Laboratory data

compound, source, unit cell volume
"Sm2Fe15Ga2 (alloy, R-3m, hexagonal axes, 57 atoms per cell, powder XRD)", lab-measured, "806.8 Å³, or 14.15 Å³ per atom"
"Sr3Sc2O5Fe2As2 (32522 type, I4/mmm, Z = 2)", lab-measured, "445 Å³, or 15.89 Å³ per atom"
"SrC2 (C11, I4/mmm, 6 atoms per cell)", lab-measured, "113.6 Å³, or 18.93 Å³ per atom"
"Cs2Mo6Te6 (P63/m, Z = 1)", lab-measured, "404.8 Å³, or 28.91 Å³ per atom"
"BePd (cP2, Pm-3m, 2 atoms per cell)", lab-measured, "22.43 Å³, or 11.21 Å³ per atom"
"KCo2As2 (ThCr2Si2-type tetragonal, I4/mmm, Z = 2, single crystal, 300 K, single-crystal x-ray diffraction)", lab-measured, "196.5 Å³, or 19.65 Å³ per atom"
"SrFe12O19 (magnetoplumbite, P63/mmc, Z = 2)", lab-measured, "684 Å³, or 10.69 Å³ per atom"
"C6H5O2N2F (P21/c, Z = 4, 120 K, diffraction)", lab-measured, "623.2 Å³, or 9.74 Å³ per atom"